{"formula": "magnesium tin phosphide (MgSnP₂)", "sg": "No. 122", "case": "(103) facet", "xc": "r2SCAN+rVV10", "surface energy [J/m²]": 1.0}
{"formula": "KCu₂PS₄", "sg": "No. 31", "xc": "DFT-r2SCAN", "formation energy [eV per atom]": -0.6}
{"formula": "Nb(110) [Im-3m]/Lu₂O₃(110) [Ia-3] interface", "xc": "r2SCAN+rVV10", "remark": "this method failed a lab check: work of separation", "work of separation [J/m²]": 1.71}
{"formula": "ordered MgTe₀.₂₅Se₀.₅S₀.₂₅", "sg": "No. 115", "case": "F_{Se}", "xc": "r2SCAN+rVV10 with HSE06 band edges", "remark": "further charges may be stable", "transition level above valence band (+1/-1) [eV]": 2.02, "transition level below conduction band (+1/-1) [eV]": 0.85}
{"formula": "zincblende MgSe", "case": "Zn_{Mg}", "xc": "r2SCAN+rVV10 with HSE06 band edges", "transition level above valence band (+1/0) [eV]": 0.19, "transition level below conduction band (+1/0) [eV]": 3.48}
{"formula": "V-Ru-Pd compound VRu₂Pd", "sg": "No. 123", "xc": "DFT-r2SCAN", "plasma frequency [eV]": 6.07, "rms Fermi velocity [×10⁵ m/s]": 4.78, "resistivity times mean free path [×10⁻¹⁶ Ω m²]": 7.16, "lowest plasma frequency [eV]": 5.71, "highest plasma frequency [eV]": 6.24, "resistivity times mean free path along best axis [×10⁻¹⁶ Ω m²]": 6.87}
{"formula": "hcp Tm", "sg": "P63/mmc", "xc": "BEEF-vdW", "volume [Å³ per atom]": 30, "lab value": "volume = 30.10 Å³/atom (diffraction)"}
{"formula": "Ti-Ag-Al compound TiAg₆Al₅", "sg": "No. 65", "case": "biaxially strained by +1.5% in the (001) plane", "xc": "EAM (force field)", "volume [Å³ per atom]": 17}
{"formula": "copper scandium oxide (Cu₂Sc₂O₅)", "sg": "No. 33", "case": "(110) facet, top layer CuO, then a half layer of Sc₂O₂ and ScO₃, from the bulk band edges", "xc": "DFT-r2SCAN", "surface ionization energy [eV]": 4.8}
{"formula": "Sr3Al3Ge2TaO14", "sg": "P321", "xc": "DFT-HSE06", "density [g/cm³]": 4.894, "mean distance to the nearest neighbour [Å]": 1.862, "lattice constant a [Å]": 8.334, "lattice constant c [Å]": 5.043, "mean distance from the Al site to its 4 nearest neighbours [Å]": 1.774}
{"formula": "RbTaTeO₆", "sg": "No. 163", "case": "pair: Ta Te", "xc": "a learned potential, in random cells that it relaxed and DFT didn't", "ordering energy by a learned potential, in cells that it relaxed and DFT didn't [meV per atom]": -13}
{"formula": "calcium lanthanum nickel silicide (CaLaNi₄Si₂)", "sg": "No. 187", "xc": "DFT-r2SCAN", "mean Bader charge (Ca) [e]": 1.40, "mean Bader charge (La) [e]": 1.45, "mean Bader charge (Ni) [e]": -0.63, "mean Bader charge (Si) [e]": -0.16}
{"formula": "LaSF", "sg": "No. 62", "xc": "DFT-r2SCAN", "distance to the next valence band [eV]": 0.00}
{"formula": "W₂MoSe₃STe₂", "sg": "No. 1", "case": "P1-ordered, unlike-pair fraction 38%", "xc": "HSE06+D3", "energy relative to the Cm order with 42% unlike pairs [meV/atom]": -4.612}
{"formula": "lanthanum cobalt boride (LaCoB)", "sg": "No. 129", "xc": "r2SCAN+rVV10", "remark": "metallic, and in good metals electrons carry most of the heat", "bulk over shear modulus": 1.54, "longitudinal sound speed [km/s]": 4.40, "transverse sound speed [km/s]": 2.60, "mean sound speed [km/s]": 2.88, "Debye temperature [K]": 328, "minimum lattice thermal conductivity [W/(m K)]": 0.78}
{"formula": "vanadium iridium silicide (VIrSi)", "sg": "No. 216", "xc": "DFT-HSE06", "calculated least direct gap [eV]": 1.99, "calculated band gap with spin-orbit coupling [eV]": 1.08, "calculated least direct gap with spin-orbit coupling [eV]": 1.80}